Simulation summary

[a hybrid's calculation of manganese's light (HSE06 ΔSCF on r²SCAN+U's structure, scaled to measurement)] rock-salt MgSe [Fm-3m]: Mn²⁺ photoluminescence (PL) energy = 1.961 eV
[a hybrid's calculation of manganese's light (HSE06 ΔSCF on r²SCAN+U's structure, scaled to measurement)] ZnGeTeO6 [P312]: Mn²⁺ photoluminescence (PL) energy = 2.1 eV
[a hybrid's calculation of manganese's light (HSE06 ΔSCF on r²SCAN+U's structure, scaled to measurement)] cubic RbMgBO3 [P213]: Mn²⁺ photoluminescence (PL) energy = 2.01 eV
[a hybrid's calculation of manganese's light (HSE06 ΔSCF on r²SCAN+U's structure, scaled to measurement)] La2ZnPtO6 [P21/c]: Mn²⁺ photoluminescence (PL) energy = 1.487 eV